Simulation summary

Within r2SCAN, quasi-harmonic to first order, at constant pressure, with the electrons' part, if any, Nd4TaNb3O16 (P2) is found to have a constant-pressure heat capacity C_p at 300 K computed with the r2SCAN functional of 473 J/(mol K).

Within DFT-PBE, K (Im-3m) (at 2 GPa) is found to have an isobaric heat capacity C_p at T = 300 K of 25.56 J/(mol K) and an entropy S at T = 298.15 K of 54.46 J/(mol K). In the lab, K (Im-3m) at ambient pressure shows a heat capacity of 29 J/(mol K) (293 K, listed as c_v) and a standard entropy of 64.7 J/(mol K) (298 K).

NaCl-type BaO was studied in DFT-PBEsol, where its average linear CTE at 300 K equals 15.19 ×10⁻⁶ K⁻¹, its Grüneisen γ(300 K) equals 1.885, its isobaric heat capacity C_p at T = 300 K equals 48.28 J/(mol K) and its entropy S at T = 298.15 K equals 73.22 J/(mol K). In the lab, it shows a linear thermal expansion coefficient of 12.8 10⁻⁶/K, a Grüneisen parameter of 1.56, a heat capacity of 47.3 J/(mol K) (298.15 K) and a standard entropy of 72.07 J/(mol K) (298 K).

wurtzite BP (P63mc) was studied in DFT-PBEsol, where its lowest Γ-point phonon frequency excluding acoustic modes (imaginary reported as negative) equals 209.6 1/cm, its average linear CTE at 300 K equals 2.791 ×10⁻⁶ K⁻¹, its CTE perpendicular to c at 300 K equals 2.710 ×10⁻⁶ K⁻¹, its linear thermal expansion coefficient parallel to the c axis at 300 K equals 2.954 ×10⁻⁶ K⁻¹, its Grüneisen γ(300 K) equals 0.673 and its isobaric heat capacity C_p at T = 300 K equals 29.42 J/(mol K). As measured, BP (zinc blende, F-43m) has a linear thermal expansion coefficient of 3.2 10⁻⁶/K (300 K, single-crystal XRD plus neutron powder diffraction). As measured, BP (zincblende, F-43m) has a linear thermal expansion coefficient of 3.65 10⁻⁶/K and a heat capacity of 30.25 J/(mol K) (298.15 K).

Within DFT-PBEsol, Sr3NBi (Pm-3m) is found to have an average linear CTE at 300 K of 13.55 ×10⁻⁶ K⁻¹, a Grüneisen γ(300 K) of 1.374, an isobaric heat capacity C_p at T = 300 K of 120.20 J/(mol K) and an entropy S at T = 298.15 K of 201.85 J/(mol K).

Within DFT-PBEsol, rock salt MgS is found to have an average linear CTE at 300 K of 14.96 ×10⁻⁶ K⁻¹, a Grüneisen γ(300 K) of 1.650, an isobaric heat capacity C_p at T = 300 K of 46.00 J/(mol K) and an entropy S at T = 298.15 K of 50.52 J/(mol K). In experiments on it, the linear thermal expansion coefficient is 14.6 10⁻⁶/K (cubic), the heat capacity is 45.6 J/(mol K) (298.15 K, evaluated compilation) and the standard entropy is 50.33 J/(mol K) (298.15 K).

KZnAs (P63/mmc) was studied in DFT-PBEsol, where its entropy S at T = 298.15 K equals 118.53 J/(mol K).

Within DFT-PBEsol, CaZnC2O6 (R-3) is found to have an average linear CTE at 300 K of 8.863 ×10⁻⁶ K⁻¹, a Grüneisen γ(300 K) of 1.045, an isobaric heat capacity C_p at T = 300 K of 161.1 J/(mol K) and an entropy S at T = 298.15 K of 173.7 J/(mol K).

HfOsP (Pnma) was studied in PBEsol, harmonic, at constant volume, where its harmonic lattice specific heat at 298 K computed with the PBEsol functional equals 68.1 J/(mol K).

Within r2SCAN, harmonic, at constant volume, Li2BeCl4 (I-42m) is found to have a r²SCAN-calculated harmonic lattice heat capacity C_v at 298 K of 149.8 J/(mol K).

InBP2 (P3m1) was studied in DFT-PBEsol, where its entropy S at T = 298.15 K equals 94.24 J/(mol K).

CoB (Pnma) was studied in PET-OMAD-S (machine-learned potential), where its lowest Γ-point phonon frequency excluding acoustic modes (imaginary reported as negative) equals 209.4 1/cm, its average linear CTE at 300 K equals 6.465 ×10⁻⁶ K⁻¹, its Grüneisen γ(300 K) equals 1.579, its isobaric heat capacity C_p at T = 300 K equals 35.66 J/(mol K) and its entropy S at T = 298.15 K equals 29.16 J/(mol K). When CoB (Pnma) is measured, the heat capacity is 34.6 J/(mol K) (B27, 298 K) and the standard entropy is 30.5 J/(mol K) (B27, 298 K).

Ti3Al (P63/mmc) (at 4.5 GPa) was studied in DFT-PBEsol (remark: doubtful: the result may have an error that comes from the set-up or the analysis), where its average linear CTE at 300 K equals 6.806 ×10⁻⁶ K⁻¹, its CTE perpendicular to c at 300 K equals 6.806 ×10⁻⁶ K⁻¹, its linear thermal expansion coefficient parallel to the c axis at 300 K equals 6.807 ×10⁻⁶ K⁻¹, its Grüneisen γ(300 K) equals 1.191, its isobaric heat capacity C_p at T = 300 K equals 89.48 J/(mol K) and its entropy S at T = 298.15 K equals 95.72 J/(mol K). Experimentally, Ti3Al (P63/mmc) at ambient pressure has a linear thermal expansion coefficient of 12 10⁻⁶/K (296 to 1273 K).

ZrV2B6 (R-3m) was studied in PET-OMAD-S (machine-learned potential), where its average linear CTE at 300 K equals 5.829 ×10⁻⁶ K⁻¹, its Grüneisen γ(300 K) equals 1.352, its isobaric heat capacity C_p at T = 300 K equals 141.21 J/(mol K) and its entropy S at T = 298.15 K equals 102.33 J/(mol K).

Within r2SCAN, quasi-harmonic to first order, at constant pressure, with the electrons' part, if any, trigonal Li2ZrF6 is found to have a constant-pressure heat capacity C_p at 300 K computed with the r2SCAN functional of 192.6 J/(mol K).

Within DFT-PBEsol, MoHfC2 (P-3m1) is found to have a lowest Γ-point phonon frequency excluding acoustic modes (imaginary reported as negative) of 86.75 1/cm, an average linear CTE at 300 K of 6.237 ×10⁻⁶ K⁻¹, a CTE perpendicular to c at 300 K of 3.959 ×10⁻⁶ K⁻¹, a linear thermal expansion coefficient parallel to the c axis at 300 K of 10.79 ×10⁻⁶ K⁻¹, a Grüneisen γ(300 K) of 1.829 and an isobaric heat capacity C_p at T = 300 K of 79.80 J/(mol K).

Zr2CN (R-3m) was studied in PBEsol, harmonic, where its ω_upper/ω_lower for the first phonon band gap (PBEsol, 1 if none) equals 1.43, its PBEsol zero-point energy equals 67.6 meV/atom, its PBEsol vibrational entropy S_vib at 298 K equals 69.2 J/(mol K) and its harmonic lattice specific heat at 298 K computed with the PBEsol functional equals 76.0 J/(mol K).

Within DFT-PBEsol, body-centered cubic Nb is found to have an average linear CTE at 300 K of 7.029 ×10⁻⁶ K⁻¹, a Grüneisen γ(300 K) of 1.641, an isobaric heat capacity C_p at T = 300 K of 25.05 J/(mol K) and an entropy S at T = 298.15 K of 35.41 J/(mol K). In the lab, it shows a linear thermal expansion coefficient of 7.1 10⁻⁶/K (bcc, 298 K), a Grüneisen parameter of 1.68 (at normal volume (V/V0 = 1)), a heat capacity of 24.6 J/(mol K) (bcc, 298.15 K) and a standard entropy of 36.5 J/(mol K) (bcc, 298 K, marked uncertain).

ordered SrTe0.5Se0.5 (P4/mmm) was studied in PET-OMAD-S (machine-learned potential), where its average linear CTE at 300 K equals 14.02 ×10⁻⁶ K⁻¹, its Grüneisen γ(300 K) equals 1.272, its isobaric heat capacity C_p at T = 300 K equals 49.56 J/(mol K) and its entropy S at T = 298.15 K equals 88.50 J/(mol K).

Within PET-OMAD, anharmonic (SCPH), at 300 K, on a structure that the potential relaxed and DFT didn't, MgPdO3 (R-3) (temperature: 300) is found to have a SCPH atomic volume at 300 K using a machine learning interatomic potential of 10.62 Å³/atom and a lattice vibrational entropy at T = 300 K (SCPH, ML force field) of 78.0 J/(mol K).

InTe (Fm-3m) was studied in DFT-PBE, where its average linear CTE at 300 K equals 24.76 ×10⁻⁶ K⁻¹, its Grüneisen γ(300 K) equals 2.252, its isobaric heat capacity C_p at T = 300 K equals 52.46 J/(mol K) and its entropy S at T = 298.15 K equals 104.26 J/(mol K). In experiments on InTe (I4/mcm), the heat capacity is 50.68 J/(mol K) (298.15 K, adiabatic calorimetry) and the standard entropy is 25.26 cal/(mol K) (298 K).

ZrRuSn (P-62m) (element: Sn) was studied in PBEsol, harmonic, where its ω_upper/ω_lower for the first phonon band gap (PBEsol, 1 if none) equals 1, its PBEsol zero-point energy equals 28.2 meV/atom, its PBEsol vibrational entropy S_vib at 298 K equals 105.0 J/(mol K), its Sn-projected mean phonon frequency from PBEsol equals 151 1/cm, its Sn-sublattice mean force constant with the PBEsol functional equals 178 N/m and its PBEsol rms displacement of Sn along one axis at 0 K equals 0.0336 Å.

B3 BeTe (at 6 GPa) was studied in DFT (LDA), where its average linear CTE at 300 K equals 4.579 ×10⁻⁶ K⁻¹, its Grüneisen γ(300 K) equals 0.738, its isobaric heat capacity C_p at T = 300 K equals 39.14 J/(mol K) and its entropy S at T = 298.15 K equals 49.28 J/(mol K). Measurements on BeTe (zinc blende, F-43m) at ambient pressure find a linear thermal expansion coefficient of 7.66 10⁻⁶/K (300 K).

K3Sb (P63/mmc) was studied in DFT-PBEsol, where its entropy S at T = 298.15 K equals 204.00 J/(mol K).